Experimental results

formula, source, volume of the conventional unit cell
"Pu2C3 (Pu2C3 type, I-43d, 40 atoms per cell)", experimental, "536.6 Å³, or 13.41 Å³ per atom"
"Fe3B (low-temperature, tetragonal, I-4, Z = 8)", experimental, "322.6 Å³, or 10.08 Å³ per atom"
"Ge (diamond, Fd-3m, 8 atoms per cell, 300 K)", experimental, "181.1 Å³, or 22.63 Å³ per atom"
"Fe23Lu6 (cubic, Fm-3m, 116 atoms per cell)", experimental, "1734 Å³, or 14.95 Å³ per atom"
"CuFeO2 (delafossite, R-3m, hexagonal axes, Z = 3)", experimental, "136.9 Å³, or 11.41 Å³ per atom"
"TaSeS (alloy, P63/mmc, Z = 4, powder X-ray diffraction)", experimental, "245.3 Å³, or 20.45 Å³ per atom"
"Cs2Li14Tb3O14 (Immm, Z = 2, diffraction)", experimental, "759.1 Å³, or 11.50 Å³ per atom"
"Gd6GaCo2 (Immm, 36 atoms per cell, diffraction)", experimental, "886.4 Å³, or 24.62 Å³ per atom"
"Sr2CoH6O6 (P21/c, Z = 2, 298 K, diffraction)", experimental, "286.3 Å³, or 9.54 Å³ per atom"
"Th2BPO8 (P21/c, Z = 4, diffraction)", experimental, "538.4 Å³, or 11.22 Å³ per atom"
"InSb (F-43m, Z = 4, single crystal)", experimental, "274.6 Å³, or 34.33 Å³ per atom"
"Ba4Cl6O (P63mc, 22 atoms per cell, diffraction)", experimental, "644.8 Å³, or 29.31 Å³ per atom"
"Sr2Mn3P4H2O16 (P21/c, Z = 2, 296 K, diffraction)", experimental, "649.9 Å³, or 12.03 Å³ per atom"
"U3Ni3Sb4 (Y3Au3Sb4 type, I-43d, 40 atoms per cell, polycrystal, powder X-ray diffraction)", experimental, "828.7 Å³, or 20.72 Å³ per atom"
"SnAs (NaCl type (B1), Fm-3m, Z = 4)", experimental, "184.2 Å³, or 23.03 Å³ per atom"
"Mn3Al2Si3O12 (Ia-3d, Z = 8, 261 K, diffraction)", experimental, "1567 Å³, or 9.79 Å³ per atom"